DFT results

ZnIn2Se4 (P-42m), under biaxial strain of +2% in the (001) plane by vdW-DF3-opt1 => calculated smallest direct gap 0.754 eV; vs measured: unstrained ZnIn2Se4 (alloy, I-42m): smallest direct gap = 1.82 eV
Bi3B6O14 (P1) by HSE => calculated least direct gap 1.07 eV, calculated band gap with spin-orbit coupling 0.76 eV